tetragonal In12Sn3Bi (P4/mmm)
functional: r²SCAN
electrons per atom (filled shells, In 5s): 1.4
band centre from the Fermi level (filled shells, In 5s): -4.54 eV
electrons per atom (filled shells, In 5p): 1.7
band centre from the Fermi level (filled shells, In 5p): -3.68 eV
electrons per atom (filled shells, Sn 5s): 1.6
band centre from the Fermi level (filled shells, Sn 5s): -6.56 eV

Hf4CoZn3 (P4/mmm)
functional: r2SCAN with spin–orbit coupling
orbital moments (spins along c, Co): 0.076 μB
orbital moments (spins along a, Co): 0.071 μB

orthorhombic C6H6N4NiS2 (P212121)
functional: r2SCAN+rVV10
volume: 12.3 Å³/atom
lab value: volume = 13.13 Å³/atom (293 K, diffraction)

orthorhombic lanthanum aluminate (Cmcm), aluminum self-interstitial (Al_i)
functional: r2SCAN with HSE06 band edges
remark: further charges may be stable
transition level above valence band (+3/+1): 4.37 eV
transition level below conduction band (+3/+1): 1.71 eV

tetragonal Pt8Si (I4/mmm)
functional: r²SCAN
mean interband ε2 from 800 to 2500 nm: 53

GeNb2Se6 (C2/m)
functional: r2SCAN+rVV10
states at the Fermi level per eV per atom of its element (Ge 4s): 0.28
states at the Fermi level per eV per atom of its element (Ge 4p): 0.31
states at the Fermi level per eV per atom of its element (Nb 4d): 0.41
states at the Fermi level per eV per atom of its element (Se 4p): 0.30

rhombohedral RbLaO2 (R-3m), at 600 K
functional: r²SCAN
lattice thermal conductivity within one 100 nm grain (a): 2.3 W/(m K)
lattice thermal conductivity within one 100 nm grain (b): 2.3 W/(m K)
lattice thermal conductivity within one 100 nm grain (c): 1.0 W/(m K)

cubic Cd3ZnTe4 (P-43m)
functional: HSE06
electronic permittivity: 7.15
refractive index: 2.67
birefringence: 0.000
reflectance below the gap: 0.208
electronic polarisability: 42.2 Å³ per formula unit

triclinic SrZr(PO4)2 (P-1), hole carriers
functional: HSE06 with spin–orbit coupling
Seebeck coefficient at 600 K (doping 1e+18 per cm³): 786 μV/K
Seebeck coefficient at 600 K (doping 1e+19 per cm³): 588 μV/K
Seebeck coefficient at 600 K (doping 1e+20 per cm³): 391 μV/K
Seebeck coefficient at 600 K (doping 1e+21 per cm³): 204 μV/K

rhombohedral PbSn4Te5 (R-3m)
functional: MACE-MPA-0 (machine-learned potential)
elastic constant C44: 32.56 GPa
Poisson's ratio (Hill average): 0.270
longitudinal speed of sound in a polycrystal: 3.136 km/s
transverse speed of sound in a polycrystal: 1.761 km/s
elastic Debye temperature: 181.4 K

Sn5Sb4Se (I4/mmm)
functional: r2SCAN+rVV10
states at Fermi level with spin-orbit coupling: 0.38 per eV per atom

monoclinic MnCu6Au2 (C2/m)
functional: r²SCAN
nearest neighbours (Cu–Cu): 2.52 Å
nearest neighbours (Cu–Au): 2.64 Å
nearest neighbours (Mn–Au): 2.65 Å

triclinic C24H24Cl6Cu2N4O8 (P-1), (010)-oriented surface, top layer 2 N (out of N2Cl), then half a plane of H, C2H (out of C3OH), H, C, C, H (out of HCl), C, C (out of CH), 2 H (out of CH2), CH, C (out of CH), CH (out of CH2) and CH, from the bulk band edges
functional: r2SCAN+rVV10
surface electron affinity: 4.06 eV

tetragonal SrRhAl4Si2 (P4/mmm)
functional: PBEsol
remark: without LO-TO splitting
highest zone-center phonon: 428 cm-1

monoclinic AcSCl (P21/c)
functional: r2SCAN+rVV10
energy above hull: 21 meV/atom
cohesive energy: 5.46 eV/atom
density: 5.20 g/cm³
formation energy with spin-orbit coupling: -2.709 eV/atom

trigonal bismuth sulfide (P31c), +1.6% biaxial strain in the (0001) plane, other dimensions held
functional: MN12-SX
calculated smallest direct gap: 1.897 eV
lab value: Bi2S3 (Pnma): smallest direct gap = 1.7 eV (electrodeposited film)

PtCu2Zn3 (P-3m1)
functional: r²SCAN
unscreened plasma energy of free electrons: 7.87 eV
least unscreened plasma energy over polarisations: 7.67 eV
lowest plasmon: 13.61 eV
plasmonic quality −ε1/ε2 at 633 nm: 4.0
sunlight absorbed by an opaque piece: 19 %
daylight through a 10 nm film: 53 %

InVO4 (Cmcm), at 300 K
functional: r²SCAN
lattice thermal conductivity (a): 15 W/(m K)
lattice thermal conductivity (b): 9.2 W/(m K)
lattice thermal conductivity (c): 11 W/(m K)

monoclinic AgAuS (P21/m)
functional: HSE06 with spin–orbit coupling
undoped conductivity over relaxation time (best conducting, 600 K): 0.0045 ×10¹⁸ per Ω m s
undoped conductivity over relaxation time (best conducting, 900 K): 0.087 ×10¹⁸ per Ω m s
undoped conductivity over relaxation time (second, 600 K): 0.0037 ×10¹⁸ per Ω m s
undoped conductivity over relaxation time (second, 900 K): 0.079 ×10¹⁸ per Ω m s
undoped conductivity over relaxation time (third, 600 K): 0.00098 ×10¹⁸ per Ω m s
undoped conductivity over relaxation time (third, 900 K): 0.021 ×10¹⁸ per Ω m s

(FexNi1−x)2MnAl (x = 0.75) (I4/mmm), chemically disordered alloy
functional: r²SCAN
mean nearest neighbour distances (Fe–Fe): 2.70 Å
mean nearest neighbour distances (Fe–Ni): 2.94 Å
mean nearest neighbour distances (Fe–Mn): 2.58 Å
mean nearest neighbour distances (Fe–Al): 2.58 Å
mean nearest neighbour distances (Ni–Ni): 2.83 Å
mean nearest neighbour distances (Ni–Mn): 2.52 Å

rhombohedral SrMg2ZnIn4 (R-3m)
functional: r²SCAN
absorption of a small sphere in water (400 to 700 nm): 8.7 μm²/μm³
absorption of a small sphere in water (700 to 1350 nm): 2.1 μm²/μm³

orthorhombic Cu2CdSiSe2S2 (Pmn21), temperature: 600, bands: hse06, carriers: holes, doping: 19
functional: r2SCAN's bands fitted to HSE06's (with spin-orbit coupling)
band gap of the bands used, in HSE06 with spin-orbit coupling: 1.82 eV

Li4CuP6O18 (P1)
functional: r2SCAN+U
Curie temperature: 0.068 K
mean field temperature: 0.17 K
Curie Weiss temperature: 0.17 K
magnon bandwidth: 0.18 meV

rhombohedral MoTe7S16 (R-3m)
functional: HSE06+D3
volume: 22.8 Å³/atom

tetragonal Yb7Ni4InGe12 (P4/m)
functional: r²SCAN
nearest neighbours (Ni–Ge): 2.33 Å
nearest neighbours (Yb–Ge): 2.94 Å
nearest neighbours (In–Ge): 2.98 Å

tetragonal CaLa2BiN (P4/mmm)
functional: r2SCAN+rVV10
mean Bader basin volume (Ca): 14.8 Å³
mean Bader basin volume (La): 24.6 Å³
mean Bader basin volume (Bi): 47.0 Å³
mean Bader basin volume (N): 16.4 Å³

monoclinic HfSe2S (P21/m), (001)-oriented surface, top layer 2 Se, then Hf
functional: r2SCAN+rVV10
surface energy: 0.18 J/m2

stannite-type Cu2CdGeTe4, copper vacancy (V_Cu)
functional: HSE06
transition level above valence band (0/-1): 0.04 eV
transition level below conduction band (0/-1): 0.65 eV

tetragonal Sr4InS5 (I4)
functional: r2SCAN+rVV10
states at the Fermi level: 0.15 per eV per atom

monoclinic CoNiCu8 (P2/m)
functional: HSE06
volume: 12.0 Å³/atom

hexagonal HoAuGe (P63mc)
functional: r2SCAN with spin–orbit coupling
remark: The undoped crystal's own electrons and holes change the coefficient by 10 μV/K or more up to 10²⁰ per cm³ at 300 K, up to 10²⁰ at 600 K and up to 10²⁰ at 900 K, and the second set's often at heavier doping and lower temperature too. Those values, of which some even have their sign reversed, hang on the overlap, and on giving electrons and holes the same relaxation time. r2SCAN can close a real gap. In the DFT code and without spin-orbit coupling, HSE06 gives these bands no gap
undoped Seebeck coefficient (a, 300 K): -32 μV/K
undoped Seebeck coefficient (a, 600 K): -25 μV/K
undoped Seebeck coefficient (a, 900 K): -15 μV/K
undoped Seebeck coefficient (c, 300 K): -48 μV/K
undoped Seebeck coefficient (c, 600 K): -56 μV/K
undoped Seebeck coefficient (c, 900 K): -46 μV/K

rhombohedral RbKBaSrBr6 (R3)
functional: MS-PBEl
volume: 44.6 Å³/atom